Within r2SCAN+U, monoclinic Tl2MnO3 in C2/c, no. 15 is found to have a total magnetic moment per atom of 0.0 μB per atom. monoclinic LuBi2S4Cl in C2/m, no. 12 was studied in r2SCAN, of the electrons alone, where its refraction index equals 2.785 and its linear birefringence equals 0.279. B1 ScN was studied in DFT (PBEsol), where its electronic density of states near the Fermi level (within about 0.4 eV) equals 0.040 states/eV per atom. A two-dimensional (2D) nanosheet of monoclinic BiSb3Te6 in Pm, no. 6 (1-layer-thick film) was studied in PBE+D3(BJ), where its cleaving energy equals 0.5 J m-2. Within r2SCAN meta-GGA, rocksalt ZrN is found to have an electronic density of states near the Fermi level (within about 0.2 eV) of 0.322 states/eV per atom and an average Fermi velocity of 10.53 10⁵ m/s. NaCl-type RbBr (at a pressure of 1.5 GPa) was studied in DFT (PBE), where its cell volume per atom equals 39 Å³ per atom. Experimentally, RbBr (Fm-3m) at ambient pressure has a volume of 40.65 Å³/atom (diffraction). a (100)-oriented orthorhombic Cu2GeSe3 surface (8.0 Å thick) was studied in DFT (PBE) (remark: doubtful: it includes the strain energy of another functional's geometry), where its specific surface energy equals 0.2 J m-2. MnI2·2H2O in I-4m2 was studied in r2SCAN+rVV10, where its crystal density equals 3.84 g/cm3, its ΔE vs. competing phases equals 16 meV per atom and its crystal binding energy relative to isolated atoms equals 3.35 eV per atom.